Simulation summary

r2SCAN+rVV10 gives TiSiTe3 (R-3) a main component Vzz of the EFG tensor at Ti of -3.99 ×10²¹ V/m², a ηQ(Ti) of 0.21, an unsigned quadrupole coupling constant (QCC) of Ti of 23.8 MHz, a highest NQR transition frequency for Ti of 5.09 MHz, a main component Vzz of the EFG tensor at Si of -3.54 ×10²¹ V/m² and a ηQ(Si) of 0.06.

v2-sregTM predicts that orthorhombic AgSbO2 (Pnma, orthorhombic) has a calculated direct gap Eg,dir of 1.460 eV.

TM gives tetragonal Nb5VAl2 (I4/mmm, tetragonal) a heat of formation of -0.15 eV/atom.

HSE06 gives rhombohedral In7Te10 (R32, rhombohedral) an undoped Seebeck coefficient at 900 K in the density-of-states scattering model of -877 μV/K.

r2SCAN gives CaIn2P2 (P63/mmc) (at 600 K) a third-order force as a percentage of the second-order force for classical thermal displacements of 27, a four-phonon percentage of the total scattering rate of heat-carrying phonons of 10 and a wave-like tunneling share of κL in percent of 5.

r2SCAN gives tetragonal Pt8In (I4/mmm, tetragonal) an elastic tensor component C11 of 350 GPa, an elastic tensor component C12 of 179 GPa, an elastic tensor component C13 of 217 GPa, an elastic tensor component C33 of 312 GPa, an elastic tensor component C44 of 82.7 GPa and an elastic tensor component C66 of 47.1 GPa.

r2SCAN+rVV10 shifted to the HSE06 gap predicts that monoclinic gallium(II) sulfide (C2/m, monoclinic) has a principal index of refraction at λ = 589 nm with vibration direction 34° from c of 2.62, a refractive index along the b axis at 589 nm of 2.62 and a n (λ = 589 nm, E at 48° to a) of 2.71. In the lab, GaS (beta, hexagonal layered, P63/mmc) shows a refractive index of 2.65 (single crystal, at 1000 nm, in the basal plane, 300 K, optical transmission and reflection).

HSE06 gives monoclinic SnTaNbO6 (Cm, monoclinic) a calculated min. direct gap of 3.61 eV, a calculated band-gap energy (incl. SOC) of 3.10 eV and a calculated min. direct gap (incl. SOC) of 3.59 eV.

r2SCAN gives monoclinic Ca2AgAuO4 (C2/m, monoclinic) a K0 of 106 GPa.

HSE06 gives F on Te's site in AgMg2InTe4 (I-42m) (remark: further charges may be stable) a (−1/+1) thermodynamic transition level above the valence band edge of 1.27 eV and a (−1/+1) thermodynamic transition level below the conduction band edge of 0.79 eV.

r2SCAN with HSE06 band edges predicts that a Fe dopant on a Bi site in epsilon-bismuth oxide (at the allowed chemical potentials that minimize its formation energy) has a formation energy at the VBM for charge state 0 of 1.57 eV and a formation energy at the VBM for charge state -1 of 3.83 eV.

r2SCAN predicts that InRe3N6 (P6322) has a heat of formation of -0.16 eV/atom.

r2SCAN with HSE06 band edges predicts that a Ga monovacancy in orthorhombic RuGa2 (Fddd, orthorhombic) (at the allowed chemical potentials that minimize its formation energy) has a formation energy with the Fermi level at midgap of 0.15 eV.

HSE06 + SOC gives p-type conduction in α-calcium zinc phosphate (remark: The holes are so heavy that they may hop rather than move in bands, which the calculation assumes) a S (900 K, doping 1e+18 cm⁻³) of 798 μV/K, a S (900 K, doping 1e+19 cm⁻³) of 600 μV/K, a S (900 K, doping 1e+20 cm⁻³) of 401 μV/K and a S (900 K, doping 1e+21 cm⁻³) of 204 μV/K.

r2SCAN predicts that cubic CaLu2O4 (Fd-3m, cubic) (evaluated at temperature T = 600 K) has a phononic part of the thermal conductivity of 6.8 W m-1 K-1, a lattice thermal conductivity κ_pure of isotopically pure material of 6.8 W m-1 K-1, a lattice thermal conductivity κL for 100 nm grains of 3.9 W m-1 K-1, a phonon thermal diffusivity of 2.6 mm²/s, a volumetric heat capacity at constant volume of 2.62 MJ/(m³ K) and an anharmonic phonon line width in % of frequency (heat-capacity-weighted average) of 3.8.

r2SCAN+rVV10 predicts that Hg2As3Br (C2/c) (at 300 K) has a median phonon MFP for thermal transport of 13 nm, a thermal-conductivity-weighted median phonon group velocity of 1.3 km/s and a median phonon scattering time for heat-carrying modes of 9.4 ps.

r2SCAN+rVV10 predicts that triclinic RbPoS3 (P-1, triclinic) has a heat of formation of -0.55 eV/atom.

r2SCAN predicts that Ca2Ag9In (R-3m) has an optical absorption per unit volume of a small spherical particle in water between 400 and 700 nm of 30 μm²/μm³ and an optical absorption per unit volume of a small spherical particle in water between 700 and 1350 nm of 2.6 μm²/μm³.

r2SCAN gives Sc4Pt2In5 (P2/m) a density of states at the Fermi level with spin-orbit coupling of 0.50 per eV per atom.

r2SCAN predicts that monoclinic Sc6GeP2S3 (C2/m, monoclinic) has a reflectivity at 450 nm of 33 %, a reflectivity at 550 nm of 35 %, a reflectivity at 633 nm of 36 % and a reflectivity at 650 nm of 36 %.

mBEEF gives neutral Al on the Mo site (next to 12 Al) in tetragonal Mo2RuAl5 (P4/mmm, tetragonal) (simulation box of 32 atoms) an average DOS within approximately ±0.4 eV of the Fermi level of 0.592 states/eV per atom.

r2SCAN gives tetragonal Ca2CoRu3B4 (P-4m2, tetragonal) an optical absorption per unit volume of a small spherical particle in water between 400 and 700 nm of 14 μm²/μm³ and an optical absorption per unit volume of a small spherical particle in water between 700 and 1350 nm of 6.1 μm²/μm³.

r2SCAN predicts that Sc3ZrGe2C2 (P3m1) has an avg. Bader charge (Sc) of 1.66 e, an avg. Bader charge (Zr) of 1.74 e, an avg. Bader charge (Ge) of -1.17 e and an avg. Bader charge (C) of -2.19 e.

r2SCAN gives tetragonal Ti2PdCu (P4/mmm, tetragonal) an unscreened plasma energy of the conduction electrons of 5.18 eV, a smallest principal value of unscreened ħω_p of 5.10 eV, a lowest plasmon energy of 12.85 eV, a localised surface plasmon Q factor (−ε1/ε2) for 633 nm light of 0.32, an opaque-surface solar absorptance α_sol of 37 % and a T_lum (film thickness 10 nm) of 32 %.